Calculated properties

| Compound | Symmetry | Case | measured | Theory | Result |
|---|---|---|---|---|---|
| TiGa2 | I41/amd | - | - | PBEsol+DMFT at 600 K with a fixed double counting, paramagnetic | gap in the paramagnetic DMFT spectral function 0.0 eV; DFT+DMFT mass enhancement factor 1.16; electronic specific heat coefficient γ per formula unit from dynamical mean-field theory 2.4 mJ/(mol K²); instantaneous local moment from dynamical mean-field theory 1.641 μ_B; DMFT persistent local moment 0.08 μ_B |
| Nb₂FeC | P6₃/mmc | double counting: fixed, bands: pbesol, kelvin: 600 | - | PBEsol+DMFT at 600 K with a fixed double counting, paramagnetic | gap in the paramagnetic DMFT spectral function 0.0 eV; DFT+DMFT mass enhancement factor 1.74; electronic specific heat coefficient γ per formula unit from dynamical mean-field theory 16.2 mJ/(mol K²); largest long-lived local moment along one axis in paramagnetic DMFT 0.86 μ_B; largest instantaneous local magnetic moment along one axis from DMFT 1.99 μ_B |
| YCo₉Si₄ | I4/mcm | double counting: fixed, bands: r2scan, kelvin: 600 | YCo9Si4 (I4/mcm): band gap 0 eV (a metal, no gap) | r2SCAN+DMFT at 600 K with a fixed double counting, paramagnetic | gap in the paramagnetic DMFT spectral function 0.0 eV |
| Na₃Sr₅Nb₄V₄O₂₄ | C2 | double counting: fixed, bands: pbesol, kelvin: 600 | - | PBEsol+DMFT at 600 K with a fixed double counting, paramagnetic | gap in the paramagnetic DMFT spectral function 0.0 eV; DFT+DMFT mass enhancement factor 3.52; electronic specific heat coefficient γ per formula unit from dynamical mean-field theory 257.8 mJ/(mol K²); largest long-lived local moment along one axis in paramagnetic DMFT 1.06 μ_B; largest instantaneous local magnetic moment along one axis from DMFT 1.72 μ_B |
| Ta₂GaN | P6₃/mmc | - | - | r2SCAN+DMFT at 600 K with a fixed double counting, paramagnetic | gap in the paramagnetic DMFT spectral function 0.0 eV; DFT+DMFT mass enhancement factor 1.10; electronic specific heat coefficient γ per formula unit from dynamical mean-field theory 3.1 mJ/(mol K²); largest instantaneous local magnetic moment along one axis from DMFT 1.63 μ_B; largest long-lived local moment along one axis in paramagnetic DMFT 0.00 μ_B |
| TaRh | P4/mmm | - | TaRh (phase not stated): band gap 0 eV (a metal, no gap) | PBEsol+DMFT at 600 K with a fixed double counting, paramagnetic | gap in the paramagnetic DMFT spectral function 0.0 eV; DFT+DMFT mass enhancement factor 1.04; electronic specific heat coefficient γ per formula unit from dynamical mean-field theory 3.6 mJ/(mol K²); largest instantaneous local magnetic moment along one axis from DMFT 1.25 μ_B; largest long-lived local moment along one axis in paramagnetic DMFT 0.02 μ_B |
| Mn₂FeGa₃ | C2/m | double counting: fixed, bands: pbesol, kelvin: 600 | - | PBEsol+DMFT at 600 K with a fixed double counting, paramagnetic | gap in the paramagnetic DMFT spectral function 0.0 eV; DMFT persistent local moment 2.95 μ_B; largest instantaneous local magnetic moment along one axis from DMFT 3.24 μ_B |
| CsCl-type TiCo | - | double counting: fixed, kelvin: 600 | TiCo (Pm-3m): band gap 0 eV (a metal, no gap) | r2SCAN+DMFT at 600 K with a fixed double counting, paramagnetic | gap in the paramagnetic DMFT spectral function 0.0 eV |
| GaCr₃S₆ | P3m1 | - | - | PBEsol+DMFT at 600 K with a fixed double counting, paramagnetic | gap in the paramagnetic DMFT spectral function 0.7 eV; largest instantaneous local magnetic moment along one axis from DMFT 3.32 μ_B; largest long-lived local moment along one axis in paramagnetic DMFT 3.10 μ_B |
| NiPd5P | P4/mmm | double counting: fixed, bands: pbesol, kelvin: 600 | - | PBEsol+DMFT at 600 K with a fixed double counting, paramagnetic | gap in the paramagnetic DMFT spectral function 0.0 eV; DFT+DMFT mass enhancement factor 1.86; electronic specific heat coefficient γ per formula unit from dynamical mean-field theory 17.5 mJ/(mol K²); largest long-lived local moment along one axis in paramagnetic DMFT 0.68 μ_B; largest instantaneous local magnetic moment along one axis from DMFT 1.08 μ_B |
| Ta₂MoFe₆ | P6₃mc | double counting: fixed, bands: pbesol, kelvin: 600 | - | PBEsol+DMFT at 600 K with a fixed double counting, paramagnetic | gap in the paramagnetic DMFT spectral function 0.0 eV; DFT+DMFT mass enhancement factor 1.97; electronic specific heat coefficient γ per formula unit from dynamical mean-field theory 80.3 mJ/(mol K²); largest long-lived local moment along one axis in paramagnetic DMFT 0.91 μ_B; largest instantaneous local magnetic moment along one axis from DMFT 2.03 μ_B |
| Li₁₅PdTe₈ | F-43m | u: 2.0, j: 0.7, double counting: fixed, bands: r2scan, kelvin: 600 | - | r2SCAN+DMFT at 600 K with U = 2 eV, J = 0.7 eV and a fixed double counting, paramagnetic | gap in the paramagnetic DMFT spectral function 0.0 eV; largest long-lived local moment along one axis in paramagnetic DMFT 0.40 μ_B; largest instantaneous local magnetic moment along one axis from DMFT 0.78 μ_B |